DFT results

## rhombohedral WTaC (space group R3m)
r2SCAN results
volume: 13.1 Å³/atom

## rock-salt barium selenide (space group Fm3̄m)
optB88-vdW results
volume: 37.3 Å³/atom
experiment: volume 35.94 Å³/atom (diffraction)

## rhombohedral GaAlN₂ (space group R3m)
PET-OMAD-S (machine-learned potential) results
volume: 10.9 Å³/atom

## KLi2AlF6 (space group C2/m)
r2SCAN results
volume: 13.2 Å³/atom

## Zn(SCN)2 (space group Fdd2)
r2SCAN results
volume: 28.1 Å³/atom

## tetragonal Th₂PoTe (space group P4/mmm)
r2SCAN results
volume: 29.8 Å³/atom

## trigonal potassium hexafluorostannate (K₂SnF₆) (space group P3̄m1)
r2SCAN results
volume: 15.2 Å³/atom

## tetragonal TaSiC₂ (space group P4̄m2)
r2SCAN results
volume: 12.3 Å³/atom